DFT results

Task: estimate the PET-OMAD-S (machine-learned potential) result for CaMg2N2 in P-3m1.
Answer: elastic constant C44 95.75 GPa, Poisson's ratio from the Hill-averaged bulk and shear moduli 0.212, speed of sound (longitudinal, polycrystalline) 8.460 km/s, polycrystalline transverse sound velocity 5.115 km/s and Debye temperature from elastic wave velocities 715.2 K

Q: What does DFT (r2SCAN) give for B2 ScRu (remark: without LO-TO splitting)?
A: The maximum zone-center phonon frequency (no LO-TO splitting) is 213 1/cm.

Task: estimate the r²SCANh result for LuAgO2 (lutetium silver oxide) in P63/mmc.
Answer: total magnetic moment per atom 0.0 μB/atom

Task: estimate the DFT (r2SCAN) result for ZnBe2N2 in I4/mmm.
Answer: mean atomic volume 10 Å^3/atom

Task: estimate the DFT (r2SCAN) result for Li8PbO6 (lithium lead oxide) in R-3.
Answer: electron band mass 0.78 mₑ

Task: estimate the optB88-vdW result for a sheet of HfTe2 in P-3m1 (4 layers).
Answer: energy of cleavage 0.4 J m⁻²

Task: estimate the DFT (r2SCAN) result for Ti in P6/mmm (+0.5% uniaxial strain along [1-100]).
Answer: D(E) averaged from about 0.2 eV below to about 0.2 eV above EF 0.792 states/eV per atom, avg. Fermi velocity vF 2.185 10⁵ m/s, direction-averaged ωp 2.684 eV, orientationally averaged ρλ figure of merit 19.95 10⁻¹⁶ Ω m², E(ε) − E(0) 0.219 meV per atom and longitudinal stress in uniaxial tension (+) or compression (−) 0.877 GPa
Measurements on unstrained Ti (P63/mmc) find a plasma energy of 2.52 eV (Drude fit by eye to infrared optical constants).

Task: estimate the PBE+U result for Sr2GdMn3O7 (strontium gadolinium manganese oxide) in Pmmm.
Answer: largest on-site spin moment 6.850 Bohr magnetons

Q: What does PBE+D4 give for neutral V_Sb in rhombohedral Sb in R-3m (32-atom cell, from the pure elements) (remark: doubtful: it includes the strain energy of another functional's geometry)?
A: The formation energy E_f is 1.9 eV.
As measured, Sb (rhombohedral, R-3m) has a vacancy formation energy of 1.4 eV.

Task: estimate the MACE-MPA-0+D3(BJ) (machine-learned potential) result for B3N2P in I-4m2 (-2% biaxial strain in the (100) plane).
Answer: mean atomic volume 7 Å^3/atom

Q: What does DFT-PBEsol give for ordered Mg0.5Hg0.5S in P-4m2 (+2% biaxial strain in the (001) plane, other dimensions held)?
A: The nearest-neighbor distance averaged over all atoms is 2.507 angstrom, the minimum first-shell distance around S is 2.484 angstrom and the longest S bond length in the first coordination shell is 2.575 angstrom.

Q: What does hybrid DFT (HSE06) give for antifluorite Na2O (-3% uniaxial strain along [001], other dimensions held)?
A: The calculated Eg^dir is 3.510 eV.

Q: What does r²SCAN+rVV10 give for Pb2InTe3 (lead indium telluride) in P-3m1?
A: The calculated band gap Eg is 0.0 eV.

Q: What does DFT-PBE give for mu-W6Fe7?
A: The total magnetic moment per atom is 0.2 μB/atom.

Task: estimate the r²SCAN+D3(BJ) result for zinc-blende AlAs in F-43m (remark: without LO-TO splitting).
Answer: maximum zone-center phonon frequency (no LO-TO splitting) 363 1/cm
Experiment gives AlAs (F-43m) a highest zone-centre phonon of 363 cm⁻¹ (zinc blende, Raman).

Q: What does hybrid DFT (HSE06) give for chalcopyrite ZnSnP2 in I-42d?
A: The calculated direct band gap is 1.74 eV.
Experiment gives it a band gap of 1.45 eV (chalcopyrite).

Q: What does AMSET (r²SCAN's bands fitted to HSE06's, with spin-orbit coupling) give for rhombohedral BaTiO3 (temperature: 300, bands: hse06, carriers: holes, doping: 19)?
A: The intrinsic hole–polar-phonon scattering rate at room temperature is 63.1 per ps.

Q: What does DFT-PBE give for Ca2Zr5O12 (calcium zirconium oxide) in P-1?
A: The theoretical density is 4.91 g/cm^3, the energy relative to the most stable decomposition products is 17 meV per atom and the cohesive energy (E_coh) is 7.14 eV/atom.

Q: What does r²SCAN+rVV10 give for Zr2Ni3ZnGa2 intermetallic in P-4m2?
A: The theoretical density is 8.20 g/cm^3, the cohesive energy (E_coh) is 4.79 eV/atom and the density of states at the Fermi level is 0.478 per eV per atom.

Task: estimate the DFT (r2SCAN) result for Ba2SrI6 in P-62m.
Answer: high-frequency dielectric constant 4.21

Q: What does optB86b-vdW give for BiBrF2 in C2/m?
A: The formation energy per atom is -1.8 eV/atom.

Task: estimate the r²SCAN+rVV10, from the Fermi surface result for Zr4P3Te2 in R3m.
Answer: mean plasma frequency 2.87 eV

Q: What does DFT (r2SCAN) give for VMoSi4 in P4/mmm?
A: The mean atomic volume is 13 Å^3/atom.

Q: What does PW91 give for PtCu2Al intermetallic in Fm-3m?
A: The lowest zone-center optical phonon frequency (negative if imaginary) is 149.5 1/cm.